Simulation summary

Formula & Space group & Case & Theory & Volume [A^3/atom] & measured \\
\hline
CrScO₂Cl₂ & Pmm2 & - & r2SCAN+U+rVV10 & 17.1 & - \\
LaBrClI & P1̄ & (2+2) SL & PBEsol & 30.8 & - \\
ZnCu₂Rb₃F₉ & C2 & - & r2SCAN+U & 13.9 & - \\
Pt₂PuGeH & Cmcm & - & r2SCAN & 15.9 & - \\
SnMn₂Ge & Pmmn & - & r2SCAN & 18.3 & - \\
In2MoO3 & P3 & - & r2SCAN & 16.6 & - \\
V₃Te₄ & C2/m & - & r2SCAN & 24.5 & volume = 22.29 Å³/atom (diffraction) \\
cristobalite-type AlPO4 & I-4 & - & PET-MAD-S 1.6 (machine-learned potential) & 15.5 & AlPO4 (P3121): volume = 12.89 Å³/atom (diffraction) \\
NbTaS₄ & P3̄m1 & (2+2) SL & HSE06+D3(BJ) & 17.8 & - \\
PdGeAs₄ & P2₁/c & - & r2SCAN & 19.4 & - \\
In₂Pd₃Mg & P3̄m1 & - & r2SCAN & 16.9 & - \\
FeInCaF₆ & P3m1 & - & r2SCAN & 14.0 & - \\
C15H9BrClN2O3Re & P-1 & - & r2SCAN+rVV10 & 12.0 & - \\
Nb₄PdS₈ & P6₃/mmc & - & r2SCAN & 18.5 & - \\
CuBaP & P6₃/mmc & - & PBEsol & 22.4 & - \\
HgCs₂Cl₄ & Pnma & - & BEEF-vdW & 39.9 & volume = 35.14 Å³/atom (diffraction) \\
kotulskite (PdTe) & P6₃/mmc & - & LDA & 20.4 & volume = 21.17 Å³/atom (diffraction) \\
NiPt & Pmmn & [001] axis strained uniaxially by +2% & optPBE-vdW & 13.7 & - \\
ZnZr₂Si₂ & C2/m & - & r2SCAN & 16.9 & - \\
AgS2Cl & C2/m & - & r2SCAN+rVV10 & 22.4 & - \\
V₃ZrTi₄Ge₄ & I4̄2m & - & r2SCAN & 15.8 & - \\
fluorite-type CoSi2 & Fm-3m & - & vdW-DF2 & 13.7 & volume = 12.87 Å³/atom (diffraction) \\
YbFr₃F₆ & R3̄m & - & r2SCAN & 25.9 & - \\
Al₂Ag₄SrBa & Amm2 & (1+1) SL & PBEsol & 24.0 & - \\
(AsₓSb₁₋ₓ)₂Te₃ (x = 0.7335) & R3̄m & random alloy & r2SCAN+rVV10 & 29.9 & - \\
PtSbAs & P2₁3 & - & r2SCAN & 20.4 & - \\
Zn₂CuPd₅ & Pbam & - & r2SCAN & 14.1 & - \\
W₃Ti & Fm3̄m & - & r2SCAN & 15.8 & - \\
Sn₂InCu₁₂ & I4/m & - & PBEsol & 13.3 & - \\
AgCoS2 & C2/m & - & PET-OMat-S+D3(BJ) (machine-learned potential) & 16.6 & - \\
AlAu₃ & I4/mmm & - & r2SCAN & 16.7 & - \\
RhTa & Pmma & - & MACE-MPA-0 (machine-learned potential) & 16.0 & - \\